Computed values

According to revPBE+D3, perovskite praseodymium scandate has an a-axis lattice constant of 5.812 Å, a cell parameter along the b axis of 8.051 Å and a c of 5.612 Å. As measured, it has a = 5.78, b = 8.024, c = 5.607 Å (orthorhombic perovskite, Pnma setting, powder X-ray diffraction, on the paper's own axes). According to r2SCAN, the point defect Mo(Nb) in TiNbCN in I41md (1 in 8) has an a-axis lattice constant of 4.353 Å, a c of 8.767 Å, a ⟨d⟩ from the doped site to its 6 NNs of 2.197 Å and a relative change in volume per atom of -0.602 %. According to r2SCAN, Ti4CSb2N in P-3m1 has an a-axis lattice constant of 3.251 Å, a c of 12.86 Å, a crystal density of 6.504 g/cm³ and a mean distance to the closest neighbouring atom of 2.326 Å. At the PBEsol level, sodium trichloride (NaCl3) in R-3m (-1% uniaxial strain along [1-100]) (remark: doubtful) shows an a-axis lattice constant of 4.341 Å and a c of 21.25 Å.